Calculations on electron transport in trigonal Sr5Ta4O15 (space group P-3m1) with HSE06 + SOC yield a Seebeck coefficient at 600 K (doping 1e+18 per cm³) of -633 μV/K, a Seebeck coefficient at 600 K (doping 1e+19 per cm³) of -436 μV/K, a Seebeck coefficient at 600 K (doping 1e+20 per cm³) of -250 μV/K and a Seebeck coefficient at 600 K (doping 1e+21 per cm³) of -116 μV/K.

With optB86b-vdW, we obtain for Cr2SiO4 (space group Fddd) (remark: in its own antiferromagnetic order) a magnetic moment of 0.00 μB per atom.

With r2SCAN+U, we obtain for cubic YNi4Au3O12 (space group Im-3) a log moment slope with log volume of 1.52.

Calculations on trigonal Pt2Bi3Te (space group P-3m1) with r2SCAN+rVV10 yield an electrons per atom (filled shells, Pt 5d) of 9.0, a band centre from the Fermi level (filled shells, Pt 5d) of -3.65 eV, an electrons per atom (filled shells, Bi 6s) of 1.9, a band centre from the Fermi level (filled shells, Bi 6s) of -10.96 eV, an electrons per atom (filled shells, Bi 6p) of 3.1 and a band centre from the Fermi level (filled shells, Bi 6p) of -3.01 eV.

Calculations on tetragonal YMg30VO32 (space group P4/mmm) with r2SCAN+U yield a magnetisation of 0.057 T and a spin polarisation at Fermi level of 3 %.

With r2SCAN+D4, we obtain for tetragonal ZrGeTe (space group P4/nmm) a highest plasma frequency of any direction of 3.94 eV, a resistivity times mean free path of 34.5 10⁻¹⁶ Ω m², a resistivity times mean free path, along the best axis of 25.1 10⁻¹⁶ Ω m² and a resistivity times mean free path, along the worst axis of 138.8 10⁻¹⁶ Ω m².

With vdW-DF-cx, we obtain for orthorhombic La2Pd2Ag (space group Cmmm) a density of states within about 0.2 eV of the Fermi level of 0.701 states/eV per atom.

Calculations on CuMgCr4Se8 (space group F-43m) with DFT (r2SCAN) yield a nearest neighbours (Cu–Se) of 2.42 Å, a nearest neighbours (Mg–Se) of 2.51 Å and a nearest neighbours (Cr–Se) of 2.53 Å.

With DFT (r2SCAN), we obtain for TiNi9As2 (space group P4/mmm) a reflectance (450 nm) of 57 %, a reflectance (550 nm) of 58 %, a reflectance (633 nm) of 64 % and a reflectance (650 nm) of 65 %.

With DFT (r2SCAN), we obtain for orthorhombic YNiCu2Zn (space group Imm2) a permittivity at 633 nm (ε1) of -8.7 and a permittivity at 633 nm (ε2) of 16.

Calculations on tetragonal Zr2FeNiIr2Al2(100) (space group P-4m2) (outermost layer ZrFeIrAl, subsurface ZrNiIrAl and, on the other side, outermost layer ZrNiIrAl, subsurface ZrFeIrAl) with DFT (r2SCAN) yield a mean surface energy of 1.90 J/m² and a mean tensile surface stress averaged over directions of 3.3 N/m.

With vdW-DF2, we obtain for WCo (space group Pmma) a density of states within about 0.2 eV of the Fermi level of 0.993 states/eV per atom and a mean Fermi velocity of 3.435 10⁵ m/s.

With DFT (r2SCAN), we obtain for tetragonal Sr2RuPdN (space group P4/mmm) a width of hyperbolic range of 0.00 eV and a mean interband ε2 from 800 to 2500 nm of 27.

With r2SCAN+U, we obtain for monoclinic Ni2FeAlV2O8 (space group C2/m) an energy above competing phases of 75 meV/atom.

Calculations on rhombohedral KCu6Cl12 (space group R-3) with DFT (r2SCAN) yield a magnon bandwidth of 94 meV.

With DFT (r2SCAN), we obtain for monoclinic La5Sn2 (space group C2/c) a magnetic moment of 0.00 μB per atom.

With DFT (r2SCAN), we obtain for D8₈ Mn5Si3(0001) an adsorption energy of H by r2SCAN of -0.72 eV, an adsorption energy of S by r2SCAN of -1.80 eV and an adsorption energy of H less that of S by r2SCAN of 1.08 eV.

With DFT (r2SCAN), we obtain for trigonal SrPtOsO6 (space group P312) a formation energy of -1.46 eV per atom.

With DFT (r2SCAN), we obtain for orthorhombic Nb3V2Mo3 (space group Immm) an elastic constant (C11) of 368 GPa, an elastic constant (C12) of 136 GPa, an elastic constant (C13) of 135 GPa, an elastic constant (C22) of 310 GPa, an elastic constant (C23) of 184 GPa and an elastic constant (C33) of 322 GPa.

Calculations on trigonal Y2CuIn3 (space group P3m1) with DFT (r2SCAN) yield an interband ε2 (3 eV) of 16 and an interband ε2 (5 eV) of 7.2.

With DFT (r2SCAN), we obtain for monoclinic K2Na2IrO4(001) (space group P2_1/c) (outermost layer half a plane of K, subsurface O, Na2O, KIrO, O, O, KIrO, Na2O, O and 2 K, from the bulk band edges) a surface electron affinity of 1.22 eV.

With HSE06 + SOC, we obtain for hole carriers in orthorhombic RbSrPO4 (space group Pnma) a Seebeck coefficient at 300 K (doping 1e+18 per cm³) of 655 μV/K, a Seebeck coefficient at 300 K (doping 1e+19 per cm³) of 457 μV/K, a Seebeck coefficient at 300 K (doping 1e+20 per cm³) of 266 μV/K and a Seebeck coefficient at 300 K (doping 1e+21 per cm³) of 124 μV/K.

With hybrid DFT (HSE06), we obtain for rhombohedral Rb3U3SnSe8 (space group R-3m) a theoretical band gap of 0.72 eV.

Calculations on rhombohedral AgBi2SbO6 (space group R3) with r2SCAN+rVV10 yield a density of 8.62 g/cm³, an energy above competing phases of 72 meV/atom and a cohesive energy of 4.07 eV/atom.

Calculations on orthorhombic RbSnBi (space group Cmc2_1) with DFT (r2SCAN) yield a lattice constant a of 4.575 Å, a lattice constant b of 7.890 Å, a lattice constant c of 13.70 Å, a density of 5.549 g/cm³, a mean distance to the nearest neighbour of 3.255 Å and a mean distance from Rb to its 16 nearest neighbours of 4.305 Å.

Calculations on orthorhombic CsHgAuS2 (space group Cmme) with r2SCAN+rVV10 yield a distance to the next valence band of 0.16 eV.

With r2SCAN + SOC, we obtain for Ni2Rh2Ir (space group R-3m) an orbital moments (spins along c, Ni) of 0.066 μB and an orbital moments (spins along a, Ni) of 0.061 μB.

When VB (Cmcm) is measured, the volume is 9.16 Å³/atom (295 K, diffraction). Calculations on CrB-type VB (space group Cmcm) with DFT (LDA) yield a volume of 8.7 Å³ per atom.

With HSEsol, we obtain for MnLi5 (space group Cmmm) (remark: not the ground state; doubtful: it relaxed to a cell whose proportions differ from the given one's by over 8%) a volume of 19.3 Å³ per atom.

Calculations on tetragonal Sr3ZnON2 (space group P4/mmm) (at 300 K) with DFT (r2SCAN) yield a lattice thermal conductivity (a) of 5.6 W/(m K), a lattice thermal conductivity (b) of 5.6 W/(m K) and a lattice thermal conductivity (c) of 5.4 W/(m K).

Calculations on monoclinic La7Y5Nb4O28 (space group Pm) with r2SCAN shifted to the HSE06 gap yield a refractive index at long wavelengths of 2.07, an electronic permittivity of 4.27, a refractive index at 589 nm of 2.11, a birefringence at long wavelengths of 0.052, a birefringence at 589 nm of 0.058 and a Abbe number of 32.

With DFT (r2SCAN), we obtain for tetragonal BeAl2SiN4(110) (space group I-42m) a surface energy of 2.55 J/m².